{"formula": "HgMn(SeO4)2", "sg": "C2/m", "xc": "HSE06", "theoretical band gap [eV]": 2.3}
{"formula": "LuB2C2", "sg": "P4/mbm", "xc": "r2SCAN", "reflectance (450 nm) [%]": 22, "reflectance (550 nm) [%]": 28, "reflectance (633 nm) [%]": 46, "reflectance (650 nm) [%]": 46}
{"formula": "TcPt2", "sg": "P-3m1", "xc": "r2SCAN, intrinsic part, bands filled at 300 K", "spin Hall conductivity in r2SCAN with the spin along its own flow [ħ/e S/cm]": 297, "spin Hall conductivity in r2SCAN [ħ/e S/cm]": 898}
{"formula": "K2ThS3", "sg": "C2/m", "case": "temperature: 600, carriers: electrons, doping: 19", "xc": "r2SCAN's bands with HSE06's correction to the gap (with spin-orbit coupling)", "theoretical band gap with spin-orbit coupling [eV]": 3.94}
{"formula": "hexagonal YMnO3", "sg": "P63cm", "case": "on the r2SCAN+U structure", "xc": "HSE06", "theoretical band gap [eV]": 2.6, "lab value": "optical gap = 1.35 eV (powder, absorption edge)"}
{"formula": "Ti6IrBi", "sg": "Pm-3", "case": "+1% biaxial strain in the (001) plane", "xc": "HISS", "volume [Å³/atom]": 17}
{"formula": "SrGa2O4", "sg": "P21", "xc": "r2SCAN", "shear modulus [GPa]": 39, "Young's modulus [GPa]": 99}
{"formula": "NiAg2Cu2Al5", "sg": "Cm", "xc": "LDA", "remark": "doubtful: it includes the strain energy of another functional's geometry", "energy of formation [eV/atom]": -0.2}
{"formula": "chalcopyrite ZnSnN2", "sg": "I-42d", "xc": "r2SCAN+D3(BJ)", "volume [Å³/atom]": 13}
{"formula": "Co3Sb", "sg": "Pm-3m", "xc": "vdW-DF-cx", "elastic constant C44 [GPa]": 141.6, "Poisson's ratio (Hill average)": 0.271, "longitudinal speed of sound in a polycrystal [km/s]": 6.042, "transverse speed of sound in a polycrystal [km/s]": 3.388, "elastic Debye temperature [K]": 484.8}
{"formula": "sulvanite Cu3NbTe4", "sg": "P-43m", "xc": "r2SCAN", "band edge's slope at 300 K (valence edge at a fixed lattice) [meV/K]": 0.08, "band edge's zero point shift (valence edge at a fixed lattice) [meV]": 8, "band edge's shift at 300 K (valence edge at a fixed lattice) [meV]": 27}
{"formula": "C6H13ClN2", "sg": "Cmc21", "xc": "r2SCAN+rVV10 shifted to the HSE06 gap", "onset of direct absorption at 1 per μm [eV]": 6.41, "theoretical onset above band gap [eV]": 0.16, "onset of direct absorption at 10 per μm [eV]": 7.19, "direct absorption at 589 nm [per μm]": 0.00, "efficiency of an ideal solar cell 0.5 μm thick by direct absorption [%]": 0.0}
{"formula": "WCr5Ir6", "sg": "P2/m", "xc": "r2SCAN", "largest spin moment within a sphere [μB]": 2.73}
{"formula": "NbRu6In5", "sg": "Cmmm", "xc": "r2SCAN", "mean Bader charge (Nb) [e]": 1.37, "mean Bader charge (Ru) [e]": -0.68, "mean Bader charge (In) [e]": 0.54}
{"formula": "AgAl6", "sg": "P-1", "xc": "r2SCAN", "nearest neighbours (Al–Al) [Å]": 2.79, "nearest neighbours (Ag–Al) [Å]": 2.80}
{"formula": "Sc6MgAl5", "sg": "Cmmm", "xc": "r2SCAN", "field gradient Vzz (Mg) [×10²¹ V/m²]": -0.09, "field gradient's asymmetry (Mg)": 0.38, "quadrupole coupling size (Mg) [MHz]": 0.442, "highest NQR line (Mg) [MHz]": 0.129}
{"formula": "RbCrIO6", "sg": "C2", "xc": "r2SCAN", "electrons per atom (filled shells, Rb 4p)": 6.0, "band centre from the valence band top (filled shells, Rb 4p) [eV]": -8.69, "electrons per atom (filled shells, Cr 3d)": 3.9, "band centre from the valence band top (filled shells, Cr 3d) [eV]": -2.82, "electrons per atom (filled shells, I 5p)": 1.5, "band centre from the valence band top (filled shells, I 5p) [eV]": -6.78}
{"formula": "Rb2RhU3O12", "sg": "R-3m", "xc": "r2SCAN shifted to the HSE06 gap", "refractive index at 589 nm (across c)": 2.34, "refractive index at 589 nm (along c)": 2.18}
{"formula": "MnAl2Se2S2", "sg": "C2", "xc": "r2SCAN", "mean Bader charge (Mn) [e]": 1.20, "mean Bader charge (Al) [e]": 2.29, "mean Bader charge (Se) [e]": -1.40, "mean Bader charge (S) [e]": -1.49}
{"formula": "Zr5TaRh6", "sg": "C2/m", "xc": "r2SCAN", "elastic constant (C44) [GPa]": 79.1, "elastic constant (C55) [GPa]": 45.0, "elastic constant (C66) [GPa]": 95.9, "elastic constant (C15) [GPa]": 8.2, "elastic constant (C25) [GPa]": -5.3, "elastic constant (C35) [GPa]": 0.1}
{"formula": "Y6Pd2Au", "sg": "Immm", "xc": "r2SCAN", "reflectance (450 nm) [%]": 54, "reflectance (550 nm) [%]": 58, "reflectance (633 nm) [%]": 58, "reflectance (650 nm) [%]": 58}
{"formula": "LuAG (Lu3Al5O12)", "case": "O-site vacancy (V_{O}), in the growth that favours it most", "xc": "r2SCAN with HSE06 band edges", "remark": "further charges may be stable", "formation energy with Fermi level at valence band top (charge +2) [eV]": -5.97, "formation energy with Fermi level at valence band top (charge +1) [eV]": -2.54, "formation energy with Fermi level at valence band top (charge 0) [eV]": 1.39}
{"formula": "Co3Sn5Ge", "sg": "C2/m", "xc": "r2SCAN", "electrons per atom (filled shells, Ge 4s)": 1.6, "band centre from the Fermi level (filled shells, Ge 4s) [eV]": -8.52, "electrons per atom (filled shells, Ge 4p)": 2.6, "band centre from the Fermi level (filled shells, Ge 4p) [eV]": -3.23}
{"formula": "SrCaRh4Sn4", "sg": "Cmmm", "case": "+1.5% uniaxial strain along [001]", "xc": "HSE12s", "density of states within about 0.2 eV of the Fermi level [states/eV per atom]": 0.300, "energy relative to the unstrained cell [meV/atom]": 2.056, "uniaxial stress, positive in tension [GPa]": 1.888}
{"formula": "Sc3Ag4Ga2", "sg": "C2/m", "xc": "r2SCAN", "states at the Fermi level per eV per atom of its element (Sc 3d)": 1.04, "states at the Fermi level per eV per atom of its element (Ag 4d)": 0.077, "states at the Fermi level per eV per atom of its element (Ga 4s)": 0.024, "states at the Fermi level per eV per atom of its element (Ga 4p)": 0.50}
{"formula": "Y2IrPd3", "sg": "R-3m", "xc": "r2SCAN", "volume [Å³/atom]": 18}
{"formula": "HfTiFe", "sg": "Imma", "xc": "r2SCAN", "bulk modulus [GPa]": 123}
{"formula": "WSe2", "sg": "P-6m2", "xc": "r2SCAN and r2SCAN+rVV10", "remark": "signs depend on the cell's orientation", "Pockels coefficient (r22) [pm/V]": -0.23}
{"formula": "Cs2UOI5", "sg": "I4mm", "xc": "r2SCAN+U shifted to the HSE06 gap", "onset of direct absorption at 1 per μm [eV]": 2.84, "theoretical onset above band gap [eV]": 0.08, "onset of direct absorption at 10 per μm [eV]": 3.60, "direct absorption at 589 nm [per μm]": 0.00, "efficiency of an ideal solar cell 0.5 μm thick by direct absorption [%]": 6.5}
{"formula": "Hf2NbGa", "sg": "P4/mmm", "xc": "r2SCAN", "interband ε2 (3 eV)": 18, "interband ε2 (5 eV)": 12}
{"formula": "Cd3SeS2", "sg": "Fdd2", "xc": "HSE06", "theoretical band gap [eV]": 1.9}
{"formula": "AlB2-type MgB2", "sg": "P6/mmm", "xc": "r2SCAN+D4", "remark": "the same as without the splitting, since it is a metal in r²SCAN+D4", "highest phonon at Γ with LO-TO splitting [cm⁻¹]": 714}